Within HSE06, Mo2NbTe6 (space group C2/m) (on the lattice of Mo2VTe6) is found to have a maximum site-projected spin moment of 0.034 Bohr magnetons.
hexagonal GOS was studied in PBEsol, where its maximum site-projected spin moment equals 6.777 Bohr magnetons. When Gd2O2S (P-3m1) is measured, the ordered moment is 6.78 μB (powder, for Gd, 1.8 K, magnetisation plateau above 12 T).
nickel metasilicate (space group R3c) was studied in HSE06, where its maximum site-projected spin moment equals 1.717 Bohr magnetons.
cubic perovskite potassium manganese chloride (-2% biaxial strain in the (111) plane) was studied in HISS, where its maximum site-projected spin moment equals 4.595 Bohr magnetons, its energy difference ΔE with respect to the unstrained lattice equals 3.995 meV per atom and its average in-plane stress (σ_xx + σ_yy)/2 (tensile > 0) equals -1.277 GPa. In experiments on unstrained KMnCl3 (β, Pnma), the ordered moment is 3.78 μB (for Mn, spiral magnetic structure).
Within PBEsol, MnCr2Se4 (space group P-1) is found to have a maximum site-projected spin moment of 3.882 Bohr magnetons.
WVS3Se (space group P3m1) was studied in HISS, where its maximum site-projected spin moment equals 1.269 Bohr magnetons.
AgNaVF6 (space group F-43m) was studied in LDA, where its maximum site-projected spin moment equals 1.021 Bohr magnetons.
Sr2LaFeO6 (space group Fm-3m) was studied in LAK (remark: not the ground state), where its maximum site-projected spin moment equals 2.841 Bohr magnetons.
Bi2Mo2O7 (space group Fd-3m) was studied in r²SCAN, where its maximum site-projected spin moment equals 1.768 Bohr magnetons.
H4NiO2Br2 (space group C2/m) was studied in HISS, where its maximum site-projected spin moment equals 1.728 Bohr magnetons.
Within r²SCAN, NiBiF5 (space group C2/c) (remark: not the ground state) is found to have a maximum site-projected spin moment of 1.756 Bohr magnetons.
Within r²SCAN, Rb2VF4 (space group I4/mmm) (spins up-up-down) is found to have a maximum site-projected spin moment of 2.256 Bohr magnetons and a total energy difference ΔE relative to the FM-initialised state of -18.41 meV per V atom.
HfFeIrAl (space group F-43m) (on the lattice of HfFeIrIn) was studied in revTPSS, where its maximum site-projected spin moment equals 0.000 Bohr magnetons.
Within HISS, SrVZnF6 (space group P312) is found to have a maximum site-projected spin moment of 2.466 Bohr magnetons.
AgCoRhF6 (space group P312) was studied in LDA, where its maximum site-projected spin moment equals 2.593 Bohr magnetons.
Within r2SCAN+rVV10, CaMnSe2O8 (space group C2/m) (on the lattice of CaMnS2O8) is found to have a maximum site-projected spin moment of 4.323 Bohr magnetons.
Within PBEsol+SOC, BaOsF6 (space group R-3m) is found to have a maximum site-projected spin moment of 1.144 Bohr magnetons and a maximum absolute local orbital moment of 0.458 Bohr magnetons.
Within TPSS, LaBiFeAlO6 (space group R3) (remark: not the ground state) is found to have a maximum site-projected spin moment of 0.877 Bohr magnetons.
Within HSE06+D3(BJ), VSSe (space group Cm) is found to have a maximum site-projected spin moment of 1.202 Bohr magnetons.
Within HSE06, Ba2SrMn2O8 (space group R-3m) (-0.75% biaxial strain in the (0001) plane) is found to have a maximum site-projected spin moment of 1.619 Bohr magnetons, an energy difference ΔE with respect to the unstrained lattice of 0.702 meV per atom and an average in-plane stress (σ_xx + σ_yy)/2 (tensile > 0) of -1.001 GPa.
Within r2SCAN+D3(BJ), MgVI4 (space group R-3m) (+3.6% uniaxial strain along [11-20]) is found to have a maximum site-projected spin moment of 2.824 Bohr magnetons, an energy difference ΔE with respect to the unstrained lattice of 6.347 meV per atom and a stress along the uniaxial loading direction (positive for tension) of 1.657 GPa.
KTiF2Cl2 (space group P4/mmm) was studied in HSE06, where its maximum site-projected spin moment equals 0.897 Bohr magnetons.
Within EV93, NiIn2GeO6 (space group R3) is found to have a maximum site-projected spin moment of 1.610 Bohr magnetons.
AlVNb2O8 (space group Cm) (spins alternating (001) planes) was studied in HSE06, where its maximum site-projected spin moment equals 1.821 Bohr magnetons.
CrHfF6 (space group I4/mmm) (spins ferromagnetic) was studied in PBEsol+SOC, where its maximum site-projected spin moment equals 3.716 Bohr magnetons and its maximum absolute local orbital moment equals 0.067 Bohr magnetons.
YbMn2Sb2 (space group P-3m1) was studied in PBEsol, where its maximum site-projected spin moment equals 3.545 Bohr magnetons. Experiment gives it an ordered moment of 3.6 μB (for Mn, give or take 0.1, by neutron diffraction).
Rb2CuBr3Cl (space group Amm2) was studied in LDA (remark: not the ground state), where its maximum site-projected spin moment equals 0.000 Bohr magnetons.
NiZrO3 (space group R-3) was studied in PBEsol0, where its maximum site-projected spin moment equals 1.721 Bohr magnetons.
Pt2Co3Rh (space group Pmm2) was studied in PBEsol, where its maximum site-projected spin moment equals 1.800 Bohr magnetons.